Calculations on wolframite-type MoMgO₄ (space group P2/c) (under 4 GPa) with BLYP yield a mean atomic volume of 11.3 Å³ per atom. As measured, MoMgO4 (C2/m) at ambient pressure has a volume of 13.23 Å³/atom (293 K, diffraction).

Calculations on AlCuNiZr (space group F4̄3m) (+1.5% equibiaxial strain in (001), other strain components zero) with DFT-r2SCAN yield a D(E) averaged from about 0.2 eV below to about 0.2 eV above EF of 0.436 states/eV per atom, an average Fermi velocity of 3.819 10⁵ m/s, an energy difference ΔE with respect to the unstrained lattice of 6.465 meV/atom and an average in-plane stress (σxx + σyy)/2 (tensile > 0) of 4.628 GPa.

Calculations on C₁₈H₂₆K₂N₂O₄S₄ (space group P1̄) with r2SCAN+rVV10 yield a bulk modulus B0 of 17 GPa.

Calculations on CsSbH₂Br₈ (space group P1̄) with r2SCAN+rVV10 yield an electron effective mass m* of 2.30 m_e.

Calculations on Ti8AlBi2 (space group C2/m) with DFT-r2SCAN yield a Drude plasma frequency of 1.23 eV, an RMS Fermi velocity of 1.47 ×10⁵ m/s, a ρλ of 52.1 ×10⁻¹⁶ Ω m², a smallest principal plasma frequency of 1.12 eV, a largest intraband plasma frequency of 1.33 eV and a product of bulk resistivity and mean free path (ρ0λ) along the optimal axis of 45.9 ×10⁻¹⁶ Ω m².

With SevenNet-l3i5 (machine-learned potential), we obtain for Cr₅Ta (space group Cmmm) a modulus of rigidity (Hill average) of 44.25 GPa, a Young's modulus E in the Hill approximation of 123.5 GPa, a Poisson's ratio (Voigt–Reuss–Hill average) of 0.396, a longitudinal sound velocity vl (polycrystalline) of 5.193 km/s, a transverse wave speed cT in a polycrystalline solid of 2.158 km/s and a Debye temperature derived from elastic moduli of 310.4 K.

With HSE06 + spin-orbit coupling, we obtain for mobile electrons in SrP₂O₆ (space group P2₁/c) a peak τ-scaled power factor σS²/τ at 300 K of 2.9 ×10¹⁰ W/(m K² s), a peak τ-scaled power factor σS²/τ at 600 K of 8.5 ×10¹⁰ W/(m K² s) and a peak τ-scaled power factor σS²/τ at 900 K of 16 ×10¹⁰ W/(m K² s).

With BLYP, we obtain for LaCu₂NaP₂ (space group P3̄m1) (remark: doubtful: it includes the strain energy of another functional's geometry) a formation energy from the elements of -0.73 eV per atom.

With DFT-HSE06, we obtain for AuZn₂TlTe₄ (space group I4̄2m) a computed minimum direct band gap of 0.36 eV.

With DFT-r2SCAN, we obtain for Hf2MnFeRu4 (space group I4/mmm) a D(E) averaged from about 0.2 eV below to about 0.2 eV above EF of 0.538 states/eV per atom, a degree of spin polarisation around EF of 65.62 % and a highest spin magnetic moment among all atomic sites of 3.735 μB.

With DFT-r2SCAN, we obtain for CaLa2MgNi (space group P4/mmm) a modulus of the lanthanum nuclear quadrupole coupling e²Qq/h of 18.9 MHz, a position of the highest-frequency peak in the lanthanum NQR spectrum of 4.04 MHz, a Vzz at the Mg nucleus of -2.90 ×10²¹ V/m², an EFG asymmetry parameter η at the Mg site of 0.00, a modulus of the magnesium nuclear quadrupole coupling e²Qq/h of 14.0 MHz and a position of the highest-frequency peak in the magnesium NQR spectrum of 4.19 MHz.

Calculations on Cu₄RhMg₅ (space group P4/mmm) with DFT-r2SCAN (remark: metallic, and in good metals electrons carry most of the heat) yield a bulk-to-shear modulus ratio of 1.88, a longitudinal acoustic velocity of 5.23 km/s, a transverse speed of sound of 2.92 km/s, an average sound speed v_avg of 3.25 km/s, a Debye temp. of 391 K and a κ_min of 1.0 W/(m K).